First-principles data

Within r²SCAN with HSE06 band edges, the O self-interstitial (O_i) in monoclinic NbCuO3 (P21/c) (remark: further charges may be stable) is found to have a 0–0 transition energy for electron capture starting from charge state 0 of 1.07 eV, a relaxation energy for electron capture in charge state 0 of 0.26 eV, a mean phonon energy Eph for capture of an electron by the 0 charge state of 46 meV and a luminescence band maximum for radiative capture of an electron by the defect with charge 0 of 0.81 eV.
tetragonal ZnGeN2 (I-42d) was studied in DFT (r2SCAN), where its highest polar LO phonon frequency equals 819 cm^-1.
cubic ZnLiSb (F-43m) was studied in DFT (r2SCAN) (remark: signs depend on the cell's orientation), where its r41 equals 7.01 pm/V.
monoclinic TiMnBi2O6 (Pm) was studied in r²SCAN+U, where its ΔEf equals -2.08 eV atom⁻¹.
monoclinic VCa2BaF8 (P2/m) was studied in r²SCAN+U, where its energy above the ground-state hull equals 100 meV/atom and its crystallographic density Dx equals 3.99 g cm⁻³.
Pd on the Si site (PdSi) in chalcopyrite CdSiAs2 (I-42d) (1 in every 8 substituted) was studied in DFT (LDA) (remark: doubtful: it includes the strain energy of another functional's geometry), where its substitution energy E_sub equals 1.38 eV.
In the lab, V2CoO6 (C2/m) shows an ordered moment of 4.77 μB (for Co, 4 K, neutron powder diffraction). Within hybrid DFT (HSE06), monoclinic V2CoO6 (P21/c) is found to have a largest magnitude of the magnetisation integrated over one Co-centred atomic sphere of 2.58 μB.
Within r²SCAN with HSE06 band edges, an O vacancy defect (VO) in tetragonal WSc2O6 (P42/mnm) (4f site at (0.29, 0.29, 0), at the chemical potential limit giving the lowest defect formation energy) (remark: further charges may be stable) is found to have a defect formation energy at mid-gap of 0.44 eV.
Within hybrid DFT (HSE06), BaCaBiF (P4/nmm) (remark: doubtful: it includes the strain energy of another functional's geometry) is found to have a ΔEf of -2.12 eV atom⁻¹.
Within r²SCAN + spin-orbit coupling, holes in HoNiSb (F-43m) (remark: The undoped crystal's own electrons and holes change the coefficient by 10 μV/K or more up to 10¹⁹ per cm³ at 600 K and up to 10²⁰ at 900 K, and the second set's often at heavier doping and lower temperature too. Those values hang on the gap, and on giving electrons and holes the same relaxation time. In the DFT code and without spin-orbit coupling, HSE06 gives these bands a gap of 0.44 eV) is found to have a Seebeck coefficient S at T = 300 K and doping concentration 1e+18 cm⁻³ of 476 μV K⁻¹, a Seebeck coefficient S at T = 300 K and doping concentration 1e+19 cm⁻³ of 284 μV K⁻¹, a Seebeck coefficient S at T = 300 K and doping concentration 1e+20 cm⁻³ of 119 μV K⁻¹ and a Seebeck coefficient S at T = 300 K and doping concentration 1e+21 cm⁻³ of 32 μV K⁻¹.
Within r²SCAN shifted to the HSE06 gap, triclinic Cu6As4S9 (P1) is found to have a n(589 nm) at 43° from the b axis of 3.81, a n(589 nm) at 47° from the b axis of 4.00 and an index of refraction at 32° to the a-axis for a wavelength of 589 nm of 4.07.
Within MACE-MPA-0 (machine-learned potential), orthorhombic CuIrSr2N2 (Pmmm) is found to have a ΔEf of -0.46 eV atom⁻¹.